{"compound": "tetragonal Ac₃O₄At", "space_group": "P4/mmm", "method": "hybrid DFT (HSE06)", "calculated least direct gap [eV]": 3.66, "calculated band gap with spin-orbit coupling [eV]": 2.84, "calculated least direct gap with spin-orbit coupling [eV]": 2.89}
{"compound": "orthorhombic Ag₃SbF₈", "space_group": "C222", "method": "hybrid DFT (HSE06)", "calculated least direct gap [eV]": 2.96, "calculated band gap with spin-orbit coupling [eV]": 2.90, "calculated least direct gap with spin-orbit coupling [eV]": 2.91}
{"compound": "orthorhombic GeV₂O₇", "space_group": "Pnma", "method": "r2SCAN+rVV10", "calculated least direct gap [eV]": 1.84}
{"compound": "Tl2SI6", "space_group": "Fm-3m", "method": "hybrid DFT (HSE06)", "calculated least direct gap [eV]": 1.15, "calculated band gap with spin-orbit coupling [eV]": 0.52, "calculated least direct gap with spin-orbit coupling [eV]": 0.92}
{"compound": "rhombohedral LiHg₂IO₆", "space_group": "R-3", "method": "DFT (r2SCAN)", "calculated least direct gap [eV]": 1.15, "calculated band gap with spin-orbit coupling [eV]": 1.06}
{"compound": "monoclinic Mn₂FeI₆", "space_group": "C2/m", "method": "hybrid DFT (HSE06)", "calculated least direct gap [eV]": 3.01, "calculated band gap with spin-orbit coupling [eV]": 2.85}
{"compound": "orthorhombic SOBr₂", "space_group": "Pca2₁", "method": "r2SCAN+rVV10", "calculated least direct gap [eV]": 2.81}
{"compound": "monoclinic ScNb(PO₄)₂(SO₄)", "space_group": "Cc", "method": "hybrid DFT (HSE06)", "calculated least direct gap [eV]": 4.15, "calculated band gap with spin-orbit coupling [eV]": 4.14}
{"compound": "orthorhombic LiAcVN₃", "space_group": "Cmcm", "method": "DFT (r2SCAN)", "calculated least direct gap [eV]": 0.98, "calculated band gap with spin-orbit coupling [eV]": 0.73}
{"compound": "C3H4N6O", "space_group": "P21/c", "method": "r2SCAN+rVV10", "calculated least direct gap [eV]": 2.98}
{"compound": "trigonal MnThBr", "space_group": "P-3m1", "method": "hybrid DFT (HSE06)", "calculated least direct gap [eV]": 0.38, "calculated band gap with spin-orbit coupling [eV]": 0.27}
{"compound": "ThGeO4", "space_group": "I41/a", "method": "hybrid DFT (HSE06)", "calculated least direct gap [eV]": 6.13, "calculated band gap with spin-orbit coupling [eV]": 6.07, "density [g/cm³]": 8.05, "energy above competing phases [meV/atom]": 18, "lab value": "density = 8.05 g/cm³ (scheelite (α), X-ray density)"}
{"compound": "Cs5P5Se12", "space_group": "P-4", "method": "DFT (r2SCAN)", "calculated least direct gap [eV]": 1.96, "lab value": "optical gap = 2.17 eV (approximate absorption edge)"}
{"compound": "cubic LaAlO₃", "method": "GW (G0W0@r2SCAN)", "calculated least direct gap [eV]": 5.59, "quasiparticle weight at valence top": 0.78, "quasiparticle weight at conduction bottom": 0.84, "calculated band gap with spin-orbit coupling [eV]": 5.31, "calculated least direct gap with spin-orbit coupling [eV]": 5.54, "lab value": "LaAlO3 (R-3c): band gap = 5.6 eV (single crystal, optical measurement); LaAlO3 (perovskite, R-3c): band gap = 5.6 eV"}
{"compound": "monoclinic SnNb₂SbO₇F", "space_group": "P2₁", "method": "hybrid DFT (HSE06)", "calculated least direct gap [eV]": 3.58, "density [g/cm³]": 5.40}
{"compound": "trigonal TlMnCrCl₆", "space_group": "P312", "method": "hybrid DFT (HSE06)", "calculated least direct gap [eV]": 2.80, "calculated band gap with spin-orbit coupling [eV]": 2.70}
{"compound": "monoclinic ordered AuAlSe₁.₅S₀.₅", "space_group": "C2", "method": "hybrid DFT (HSE06)", "calculated least direct gap [eV]": 3.02, "calculated band gap with spin-orbit coupling [eV]": 2.60, "calculated least direct gap with spin-orbit coupling [eV]": 2.90}
{"compound": "tetragonal BaCaAsF", "space_group": "P4/nmm", "method": "hybrid DFT (HSE06)", "calculated least direct gap [eV]": 2.42, "calculated band gap with spin-orbit coupling [eV]": 2.10}
{"compound": "rhombohedral Mg₂ScUO₆", "space_group": "R3", "method": "hybrid DFT (HSE06)", "calculated least direct gap [eV]": 4.04}
{"compound": "tetragonal Na₂CdSiSe₄", "space_group": "I-42m", "method": "HSE06+D3", "calculated least direct gap [eV]": 2.79, "density [g/cm³]": 3.92}
{"compound": "K3LiAs2O7", "space_group": "C2221", "method": "hybrid DFT (HSE06)", "calculated least direct gap [eV]": 5.81, "calculated band gap with spin-orbit coupling [eV]": 5.77}
{"compound": "monoclinic MnGaF₅", "space_group": "C2/c", "method": "r2SCAN+U", "calculated least direct gap [eV]": 3.79}
{"compound": "Cu2Mg2(PO4)2(OH)2·5H2O", "space_group": "C2/c", "method": "r2SCAN+U+rVV10", "calculated least direct gap [eV]": 2.61}
{"compound": "rhombohedral ordered Cs₃OBr₀.₅Cl₀.₅", "space_group": "R3", "method": "hybrid DFT (HSE06)", "calculated least direct gap [eV]": 1.85, "calculated band gap with spin-orbit coupling [eV]": 1.85}